Computed values

compound	space group	case	functional	remark	result	expt.
Zr3Ti2TaN6	C2/m	-	r²SCAN	-	lightness (L*) 93; CIELAB a* -2; CIELAB b* 12; C*ab 13	-
rhombohedral Y2Co3Al intermetallic	R-3m, #166	-	r²SCAN	-	T_Curie 849 K; T_MFA 1260 K; θCW 1260 K; spin-wave bandwidth 756 meV	-
Ag2Se	P212121	-	r²SCAN	-	g(EF) 0.017 per eV per atom	-
rhombohedral CaMgAg2 intermetallic	R-3m, #166	-	r²SCAN	-	ε″ (interband, 3 eV) 3.0; ε″ (interband, 5 eV) 3.4	-
monoclinic strontium yttrium telluride Sr5YTe6	C2/m, #12	-	r2SCAN+rVV10	-	elastic stiffness C46 13.9 GPa	-
monoclinic C4H16Cd2O15S	C2/c, #15	-	r2SCAN+rVV10	-	cell volume per atom 9.3 Å³ per atom	volume = 10.06 Å³/atom (295 K, diffraction)
film of BaF2(111) on Ni(111)	-	-	r2SCAN+rVV10	an idealized interface; this method failed its lab check	static (relaxed-ion) inverse interfacial capacitance -0.2 m²/F; excess equivalent oxide thickness Δteq with ions relaxed in the field -0.1 Å	-
glassy Sr20Ti20O60	-	As_Ti defect	HSE	this method failed its lab check; a learned potential made the glass	standard deviation over sites of the +1/0 transition level above the valence band edge 0.23 eV; standard deviation over sites of the 0/-1 transition level above the valence band edge 0.24 eV; standard deviation over sites of the +1/-1 transition level above the valence band edge 0.15 eV	-